Computed values

With DFT-r2SCAN, we obtain for YScO3 [P63cm] a constant-volume heat capacity (Cv, 50 K) of 9.5 J/(mol K), a constant-volume heat capacity (Cv, 100 K) of 34.5 J/(mol K), a constant-volume heat capacity (Cv, 200 K) of 76.5 J/(mol K), a constant-volume heat capacity (Cv, 298 K) of 97.5 J/(mol K), a constant-volume heat capacity (Cv, 600 K) of 116.5 J/(mol K) and a constant-volume heat capacity (Cv, 1000 K) of 121.5 J/(mol K). With r2SCAN+U, we obtain for NiPtO4 [Cmmm] a constant-volume heat capacity (Cv, 50 K) of 11.4 J/(mol K), a constant-volume heat capacity (Cv, 100 K) of 38.4 J/(mol K), a constant-volume heat capacity (Cv, 200 K) of 82.2 J/(mol K), a constant-volume heat capacity (Cv, 298 K) of 108.0 J/(mol K), a constant-volume heat capacity (Cv, 600 K) of 136.2 J/(mol K) and a constant-volume heat capacity (Cv, 1000 K) of 144.6 J/(mol K). With r2SCAN+rVV10, we obtain for KGdS2 [R-3m] a constant-volume heat capacity (Cv, 50 K) of 27.6 J/(mol K), a constant-volume heat capacity (Cv, 100 K) of 62.4 J/(mol K), a constant-volume heat capacity (Cv, 200 K) of 87.2 J/(mol K), a constant-volume heat capacity (Cv, 298 K) of 93.6 J/(mol K), a constant-volume heat capacity (Cv, 600 K) of 98.4 J/(mol K) and a constant-volume heat capacity (Cv, 1000 K) of 99.2 J/(mol K). Calculations on orthorhombic perovskite NdTiO3 with r2SCAN+U yield a constant-volume heat capacity (Cv, 50 K) of 14.5 J/(mol K), a constant-volume heat capacity (Cv, 100 K) of 40.5 J/(mol K), a constant-volume heat capacity (Cv, 200 K) of 81.0 J/(mol K), a constant-volume heat capacity (Cv, 298 K) of 100.0 J/(mol K), a constant-volume heat capacity (Cv, 600 K) of 117.5 J/(mol K) and a constant-volume heat capacity (Cv, 1000 K) of 122.0 J/(mol K). Calculations on LaTa(PO4)2(SO4) [Cc] with DFT-r2SCAN yield a constant-volume heat capacity (Cv, 50 K) of 61 J/(mol K), a constant-volume heat capacity (Cv, 100 K) of 131 J/(mol K), a constant-volume heat capacity (Cv, 200 K) of 219 J/(mol K), a constant-volume heat capacity (Cv, 298 K) of 277 J/(mol K), a constant-volume heat capacity (Cv, 600 K) of 364 J/(mol K) and a constant-volume heat capacity (Cv, 1000 K) of 400 J/(mol K). Calculations on Ti5CN4 [R-3m] with DFT-r2SCAN yield a constant-volume heat capacity (Cv, 50 K) of 9 J/(mol K), a constant-volume heat capacity (Cv, 100 K) of 52 J/(mol K), a constant-volume heat capacity (Cv, 200 K) of 133 J/(mol K), a constant-volume heat capacity (Cv, 298 K) of 181 J/(mol K), a constant-volume heat capacity (Cv, 600 K) of 228 J/(mol K) and a constant-volume heat capacity (Cv, 1000 K) of 241 J/(mol K). Calculations on LaRhSi [P213] with DFT-r2SCAN yield a constant-volume heat capacity (Cv, 50 K) of 28.5 J/(mol K), a constant-volume heat capacity (Cv, 100 K) of 48.0 J/(mol K), a constant-volume heat capacity (Cv, 200 K) of 63.6 J/(mol K), a constant-volume heat capacity (Cv, 298 K) of 69.0 J/(mol K), a constant-volume heat capacity (Cv, 600 K) of 73.2 J/(mol K) and a constant-volume heat capacity (Cv, 1000 K) of 74.4 J/(mol K). Calculations on NdPS [Pnma] with DFT-r2SCAN yield a constant-volume heat capacity (Cv, 50 K) of 15.9 J/(mol K), a constant-volume heat capacity (Cv, 100 K) of 39.6 J/(mol K), a constant-volume heat capacity (Cv, 200 K) of 60.9 J/(mol K), a constant-volume heat capacity (Cv, 298 K) of 67.8 J/(mol K), a constant-volume heat capacity (Cv, 600 K) of 72.9 J/(mol K) and a constant-volume heat capacity (Cv, 1000 K) of 74.1 J/(mol K). With DFT-r2SCAN, we obtain for BaSrCu2Se2F2 [P4mm] a constant-volume heat capacity (Cv, 50 K) of 77.6 J/(mol K), a constant-volume heat capacity (Cv, 100 K) of 139.2 J/(mol K), a constant-volume heat capacity (Cv, 200 K) of 179.2 J/(mol K), a constant-volume heat capacity (Cv, 298 K) of 189.6 J/(mol K), a constant-volume heat capacity (Cv, 600 K) of 196.8 J/(mol K) and a constant-volume heat capacity (Cv, 1000 K) of 198.4 J/(mol K). With DFT-r2SCAN, we obtain for Co4Ga3Al [P4/mmm] a constant-volume heat capacity (Cv, 50 K) of 27.2 J/(mol K), a constant-volume heat capacity (Cv, 100 K) of 97.6 J/(mol K), a constant-volume heat capacity (Cv, 200 K) of 161.6 J/(mol K), a constant-volume heat capacity (Cv, 298 K) of 180.8 J/(mol K), a constant-volume heat capacity (Cv, 600 K) of 194.4 J/(mol K) and a constant-volume heat capacity (Cv, 1000 K) of 197.6 J/(mol K). With r2SCAN+U+rVV10, we obtain for NiBr2 [R-3m] a constant-volume heat capacity (Cv, 50 K) of 26.1 J/(mol K), a constant-volume heat capacity (Cv, 100 K) of 53.4 J/(mol K), a constant-volume heat capacity (Cv, 200 K) of 68.1 J/(mol K), a constant-volume heat capacity (Cv, 298 K) of 71.7 J/(mol K), a constant-volume heat capacity (Cv, 600 K) of 74.1 J/(mol K) and a constant-volume heat capacity (Cv, 1000 K) of 74.4 J/(mol K). As measured, NiBr2 (R-3m) has a heat capacity of 75.4 J/(mol K) (298.15 K). Calculations on SrCaMgAsP [Cmc21] with r2SCAN+rVV10 yield a constant-volume heat capacity (Cv, 50 K) of 32.0 J/(mol K), a constant-volume heat capacity (Cv, 100 K) of 74.0 J/(mol K), a constant-volume heat capacity (Cv, 200 K) of 106.5 J/(mol K), a constant-volume heat capacity (Cv, 298 K) of 116.0 J/(mol K), a constant-volume heat capacity (Cv, 600 K) of 122.5 J/(mol K) and a constant-volume heat capacity (Cv, 1000 K) of 124.0 J/(mol K). With DFT-r2SCAN, we obtain for Ba3Mo2O9 [R-3c] a constant-volume heat capacity (Cv, 50 K) of 78 J/(mol K), a constant-volume heat capacity (Cv, 100 K) of 148 J/(mol K), a constant-volume heat capacity (Cv, 200 K) of 232 J/(mol K), a constant-volume heat capacity (Cv, 298 K) of 277 J/(mol K), a constant-volume heat capacity (Cv, 600 K) of 325 J/(mol K) and a constant-volume heat capacity (Cv, 1000 K) of 340 J/(mol K). With DFT-r2SCAN, we obtain for CaZn2As2 [P-3m1] a constant-volume heat capacity (Cv, 50 K) of 39.5 J/(mol K), a constant-volume heat capacity (Cv, 100 K) of 85.0 J/(mol K), a constant-volume heat capacity (Cv, 200 K) of 112.0 J/(mol K), a constant-volume heat capacity (Cv, 298 K) of 119.0 J/(mol K), a constant-volume heat capacity (Cv, 600 K) of 123.0 J/(mol K) and a constant-volume heat capacity (Cv, 1000 K) of 124.0 J/(mol K). Calculations on MnIn4SnS8 [R3m] with DFT-r2SCAN yield a constant-volume heat capacity (Cv, 50 K) of 99 J/(mol K), a constant-volume heat capacity (Cv, 100 K) of 210 J/(mol K), a constant-volume heat capacity (Cv, 200 K) of 300 J/(mol K), a constant-volume heat capacity (Cv, 298 K) of 325 J/(mol K), a constant-volume heat capacity (Cv, 600 K) of 343 J/(mol K) and a constant-volume heat capacity (Cv, 1000 K) of 347 J/(mol K). Calculations on ZrPtSi [Pnma] with DFT-r2SCAN yield a constant-volume heat capacity (Cv, 50 K) of 17.7 J/(mol K), a constant-volume heat capacity (Cv, 100 K) of 40.2 J/(mol K), a constant-volume heat capacity (Cv, 200 K) of 60.9 J/(mol K), a constant-volume heat capacity (Cv, 298 K) of 67.8 J/(mol K), a constant-volume heat capacity (Cv, 600 K) of 72.9 J/(mol K) and a constant-volume heat capacity (Cv, 1000 K) of 74.1 J/(mol K). With r2SCAN+U, we obtain for Ba3HfV2O9 [C2] a constant-volume heat capacity (Cv, 50 K) of 52 J/(mol K), a constant-volume heat capacity (Cv, 100 K) of 138 J/(mol K), a constant-volume heat capacity (Cv, 200 K) of 252 J/(mol K), a constant-volume heat capacity (Cv, 298 K) of 304 J/(mol K), a constant-volume heat capacity (Cv, 600 K) of 352 J/(mol K) and a constant-volume heat capacity (Cv, 1000 K) of 366 J/(mol K). With DFT-r2SCAN, we obtain for Ti5Si3 [I4/mcm] a constant-volume heat capacity (Cv, 50 K) of 17.6 J/(mol K), a constant-volume heat capacity (Cv, 100 K) of 76.0 J/(mol K), a constant-volume heat capacity (Cv, 200 K) of 148.0 J/(mol K), a constant-volume heat capacity (Cv, 298 K) of 172.8 J/(mol K), a constant-volume heat capacity (Cv, 600 K) of 192.0 J/(mol K) and a constant-volume heat capacity (Cv, 1000 K) of 196.8 J/(mol K). Experimentally, Ti5Si3 (P63/mcm) has a heat capacity of 187 J/(mol K) (298.15 K). With DFT-r2SCAN, we obtain for RhSi2O(PO4)3 [P321] a constant-volume heat capacity (Cv, 50 K) of 38 J/(mol K), a constant-volume heat capacity (Cv, 100 K) of 103 J/(mol K), a constant-volume heat capacity (Cv, 200 K) of 213 J/(mol K), a constant-volume heat capacity (Cv, 298 K) of 285 J/(mol K), a constant-volume heat capacity (Cv, 600 K) of 395 J/(mol K) and a constant-volume heat capacity (Cv, 1000 K) of 441 J/(mol K). Calculations on KCr(C2O4)2·2H2O [C2/m] with r2SCAN+U yield a constant-volume heat capacity (Cv, 50 K) of 64 J/(mol K), a constant-volume heat capacity (Cv, 100 K) of 124 J/(mol K), a constant-volume heat capacity (Cv, 200 K) of 210 J/(mol K), a constant-volume heat capacity (Cv, 298 K) of 270 J/(mol K), a constant-volume heat capacity (Cv, 600 K) of 372 J/(mol K) and a constant-volume heat capacity (Cv, 1000 K) of 430 J/(mol K). With DFT-r2SCAN, we obtain for NH4MnAs3S6 [R3] a constant-volume heat capacity (Cv, 50 K) of 86 J/(mol K), a constant-volume heat capacity (Cv, 100 K) of 171 J/(mol K), a constant-volume heat capacity (Cv, 200 K) of 248 J/(mol K), a constant-volume heat capacity (Cv, 298 K) of 274 J/(mol K), a constant-volume heat capacity (Cv, 600 K) of 308 J/(mol K) and a constant-volume heat capacity (Cv, 1000 K) of 332 J/(mol K). With r2SCAN+U, we obtain for Ba5Y8Mn4O21 [I4/m] a constant-volume heat capacity (Cv, 50 K) of 152 J/(mol K), a constant-volume heat capacity (Cv, 100 K) of 391 J/(mol K), a constant-volume heat capacity (Cv, 200 K) of 680 J/(mol K), a constant-volume heat capacity (Cv, 298 K) of 802 J/(mol K), a constant-volume heat capacity (Cv, 600 K) of 904 J/(mol K) and a constant-volume heat capacity (Cv, 1000 K) of 931 J/(mol K). Calculations on Ag6GeF12 [R-3] with DFT-r2SCAN yield a constant-volume heat capacity (Cv, 50 K) of 160 J/(mol K), a constant-volume heat capacity (Cv, 100 K) of 274 J/(mol K), a constant-volume heat capacity (Cv, 200 K) of 384 J/(mol K), a constant-volume heat capacity (Cv, 298 K) of 426 J/(mol K), a constant-volume heat capacity (Cv, 600 K) of 460 J/(mol K) and a constant-volume heat capacity (Cv, 1000 K) of 469 J/(mol K). Calculations on La2ZnRuO6 [R-3] with DFT-r2SCAN yield a constant-volume heat capacity (Cv, 50 K) of 44 J/(mol K), a constant-volume heat capacity (Cv, 100 K) of 102 J/(mol K), a constant-volume heat capacity (Cv, 200 K) of 174 J/(mol K), a constant-volume heat capacity (Cv, 298 K) of 207 J/(mol K), a constant-volume heat capacity (Cv, 600 K) of 237 J/(mol K) and a constant-volume heat capacity (Cv, 1000 K) of 245 J/(mol K). With DFT-r2SCAN, we obtain for 2H-CuGaO2 a constant-volume heat capacity (Cv, 50 K) of 14.0 J/(mol K), a constant-volume heat capacity (Cv, 100 K) of 32.8 J/(mol K), a constant-volume heat capacity (Cv, 200 K) of 60.8 J/(mol K), a constant-volume heat capacity (Cv, 298 K) of 76.8 J/(mol K), a constant-volume heat capacity (Cv, 600 K) of 92.8 J/(mol K) and a constant-volume heat capacity (Cv, 1000 K) of 97.2 J/(mol K). With DFT-r2SCAN, we obtain for Zr4Pt2N [Fd-3m] a constant-volume heat capacity (Cv, 50 K) of 49.7 J/(mol K), a constant-volume heat capacity (Cv, 100 K) of 105.0 J/(mol K), a constant-volume heat capacity (Cv, 200 K) of 146.3 J/(mol K), a constant-volume heat capacity (Cv, 298 K) of 160.3 J/(mol K), a constant-volume heat capacity (Cv, 600 K) of 170.8 J/(mol K) and a constant-volume heat capacity (Cv, 1000 K) of 172.9 J/(mol K). With DFT-r2SCAN, we obtain for Cu3MnSe2S2 [C2] a constant-volume heat capacity (Cv, 50 K) of 66.4 J/(mol K), a constant-volume heat capacity (Cv, 100 K) of 124.0 J/(mol K), a constant-volume heat capacity (Cv, 200 K) of 172.0 J/(mol K), a constant-volume heat capacity (Cv, 298 K) of 185.6 J/(mol K), a constant-volume heat capacity (Cv, 600 K) of 196.0 J/(mol K) and a constant-volume heat capacity (Cv, 1000 K) of 198.4 J/(mol K). With DFT-r2SCAN, we obtain for SrPd [Cmcm] a constant-volume heat capacity (Cv, 50 K) of 28.2 J/(mol K), a constant-volume heat capacity (Cv, 100 K) of 42.4 J/(mol K), a constant-volume heat capacity (Cv, 200 K) of 47.8 J/(mol K), a constant-volume heat capacity (Cv, 298 K) of 49.0 J/(mol K), a constant-volume heat capacity (Cv, 600 K) of 49.6 J/(mol K) and a constant-volume heat capacity (Cv, 1000 K) of 49.8 J/(mol K). Calculations on Li2BeH4 [P21/c] with DFT-r2SCAN yield a constant-volume heat capacity (Cv, 50 K) of 7.7 J/(mol K), a constant-volume heat capacity (Cv, 100 K) of 27.3 J/(mol K), a constant-volume heat capacity (Cv, 200 K) of 61.6 J/(mol K), a constant-volume heat capacity (Cv, 298 K) of 84.7 J/(mol K), a constant-volume heat capacity (Cv, 600 K) of 128.1 J/(mol K) and a constant-volume heat capacity (Cv, 1000 K) of 152.6 J/(mol K). Calculations on beta-Ag2MoO4 with DFT-r2SCAN yield a constant-volume heat capacity (Cv, 50 K) of 56.7 J/(mol K), a constant-volume heat capacity (Cv, 100 K) of 93.1 J/(mol K), a constant-volume heat capacity (Cv, 200 K) of 126.7 J/(mol K), a constant-volume heat capacity (Cv, 298 K) of 142.8 J/(mol K), a constant-volume heat capacity (Cv, 600 K) of 163.8 J/(mol K) and a constant-volume heat capacity (Cv, 1000 K) of 170.1 J/(mol K). In the lab, it shows a heat capacity of 146.2 J/(mol K) (298.15 K, low-temperature calorimetry). With r2SCAN+rVV10, we obtain for KBiTe2 [R-3m] a constant-volume heat capacity (Cv, 50 K) of 60.4 J/(mol K), a constant-volume heat capacity (Cv, 100 K) of 86.4 J/(mol K), a constant-volume heat capacity (Cv, 200 K) of 96.0 J/(mol K), a constant-volume heat capacity (Cv, 298 K) of 98.0 J/(mol K), a constant-volume heat capacity (Cv, 600 K) of 99.2 J/(mol K) and a constant-volume heat capacity (Cv, 1000 K) of 99.6 J/(mol K). Calculations on AgAlS2 [Pna21] with DFT-r2SCAN yield a constant-volume heat capacity (Cv, 50 K) of 27.6 J/(mol K), a constant-volume heat capacity (Cv, 100 K) of 50.4 J/(mol K), a constant-volume heat capacity (Cv, 200 K) of 76.8 J/(mol K), a constant-volume heat capacity (Cv, 298 K) of 87.6 J/(mol K), a constant-volume heat capacity (Cv, 600 K) of 96.4 J/(mol K) and a constant-volume heat capacity (Cv, 1000 K) of 98.4 J/(mol K).